TiW3 in Immm by r2SCAN → calculated density 15.71 g/cm^3, signed distance to the hull of all other phases (positive above) 23 meV atom⁻¹, cohesive energy (E_coh) 7.20 eV per atom, DOS at the Fermi level 0.74 per eV per atom
Cu5Te2F in P4/mmm by r2SCAN+rVV10 → calculated density 8.01 g/cm^3, signed distance to the hull of all other phases (positive above) 148 meV atom⁻¹, cohesive energy (E_coh) 3.57 eV per atom, DOS at the Fermi level 0.29 per eV per atom
Rb(O2)4 in C2/m by r2SCAN+rVV10 → calculated density 2.62 g/cm^3
CaGd4O7 in C2/m by r2SCAN → calculated density 7.49 g/cm^3, signed distance to the hull of all other phases (positive above) 93 meV atom⁻¹, cohesive energy (E_coh) 6.72 eV per atom
Sr2MgO2(SO4) in Pca2_1 by r2SCAN → calculated density 3.73 g/cm^3, signed distance to the hull of all other phases (positive above) 72 meV atom⁻¹, cohesive energy (E_coh) 5.10 eV per atom
Ca2MnTc3O9 in Pnma by r2SCAN+U → calculated density 5.61 g/cm^3, signed distance to the hull of all other phases (positive above) 13 meV atom⁻¹
Mg4TiO5 in C2/m by r2SCAN+U → calculated density 3.86 g/cm^3
HgCd3Te4 in P-43m by r2SCAN+rVV10 → calculated density 6.28 g/cm^3, signed distance to the hull of all other phases (positive above) 4 meV atom⁻¹, cohesive energy (E_coh) 2.27 eV per atom
HoRh3B2 in P6/mmm by r2SCAN → calculated density 10.56 g/cm^3, signed distance to the hull of all other phases (positive above) -4 meV atom⁻¹, DOS at the Fermi level 0.35 per eV per atom
CsAg2Te2 in I4/mmm by r2SCAN → calculated density 6.10 g/cm^3, signed distance to the hull of all other phases (positive above) 32 meV atom⁻¹, DOS at the Fermi level 0.46 per eV per atom
Sn2GeTeSe3 in P1, P1 order with 46% unlike pairs by r2SCAN → calculated density 5.734 g/cm^3, mean nearest-neighbor separation 2.715 Å, lattice parameter a 7.957 Å, b-axis length 7.995 Å, c 8.089 Å
MoNi9Ga2 in P4/mmm by r2SCAN → calculated density 9.43 g/cm^3, signed distance to the hull of all other phases (positive above) -1 meV atom⁻¹, cohesive energy (E_coh) 4.64 eV per atom, DOS at the Fermi level 0.38 per eV per atom
cerium nickel borocarbide in I4/mmm by PBEsol → calculated density 7.422 g/cm^3, mean nearest-neighbor separation 1.861 Å, lattice parameter a 3.591 Å, c 10.10 Å, average of the 4 shortest interatomic distances from the Ce site 2.539 Å [expt.: a = 3.637, c = 10.224 Å (diffraction)]
ZrPdCu in I4mm by r2SCAN → calculated density 8.870 g/cm^3, mean nearest-neighbor separation 2.781 Å, lattice parameter a 3.416 Å, c 8.379 Å, average of the 10 shortest interatomic distances from the Zr site 2.793 Å
BiCrGeO5 in P2_12_12_1 by r2SCAN+U+rVV10 → calculated density 7.38 g/cm^3, signed distance to the hull of all other phases (positive above) 3 meV atom⁻¹
Bi4SiTe7 in P-3m1 by r2SCAN+rVV10 → calculated density 7.31 g/cm^3, signed distance to the hull of all other phases (positive above) 77 meV atom⁻¹, cohesive energy (E_coh) 2.86 eV per atom
CuAg3Sb4S8 in Pm by HSE06 → calculated density 5.069 g/cm^3, mean nearest-neighbor separation 2.442 Å, lattice parameter a 6.223 Å, b-axis length 3.861 Å, c 15.42 Å, conventional unit-cell parameter β 91.24 deg
FeAl2Ge in P21/c by r2SCAN → calculated density 5.04 g/cm^3, cohesive energy (E_coh) 4.00 eV per atom
Sm2HfN3 in P-3m1 by r2SCAN → calculated density 10.10 g/cm^3, signed distance to the hull of all other phases (positive above) 14 meV atom⁻¹, DOS at the Fermi level 0.18 per eV per atom
Ac3BiTe3 in R3c by r2SCAN+rVV10 → calculated density 8.39 g/cm^3, signed distance to the hull of all other phases (positive above) -24 meV atom⁻¹, cohesive energy (E_coh) 4.83 eV per atom
cobaltous fluoride in Pbcn by r2SCAN+U → calculated density 4.65 g/cm^3 [expt.: CoF2 (tetragonal, P42/mnm): density = 4.46 g/cm³]
V3W5Cu2 in P4mm by r2SCAN → calculated density 13.89 g/cm^3, signed distance to the hull of all other phases (positive above) 63 meV atom⁻¹, cohesive energy (E_coh) 6.18 eV per atom, DOS at the Fermi level 0.33 per eV per atom
CuAg8 in I4/mmm by r2SCAN → calculated density 10.26 g/cm^3, signed distance to the hull of all other phases (positive above) 30 meV atom⁻¹, cohesive energy (E_coh) 2.95 eV per atom, DOS at the Fermi level 0.25 per eV per atom
Mg4Pd5Ag in P4/mmm by r2SCAN (remark: elastically unstable) → calculated density 7.78 g/cm^3